{"formula": "K₂Fe(SO₄)F₃", "sg": "Pbcn, no. 60", "xc": "r²SCAN+U", "remark": "without LO-TO splitting", "highest zone-center phonon [cm⁻¹]": 1260}
{"formula": "CaWO4", "sg": "I41/a", "xc": "vdW-DF2", "remark": "without LO-TO splitting", "highest zone-center phonon [cm⁻¹]": 862, "expt.": "highest zone-centre phonon 912 cm⁻¹ (scheelite, quoted from earlier observation)"}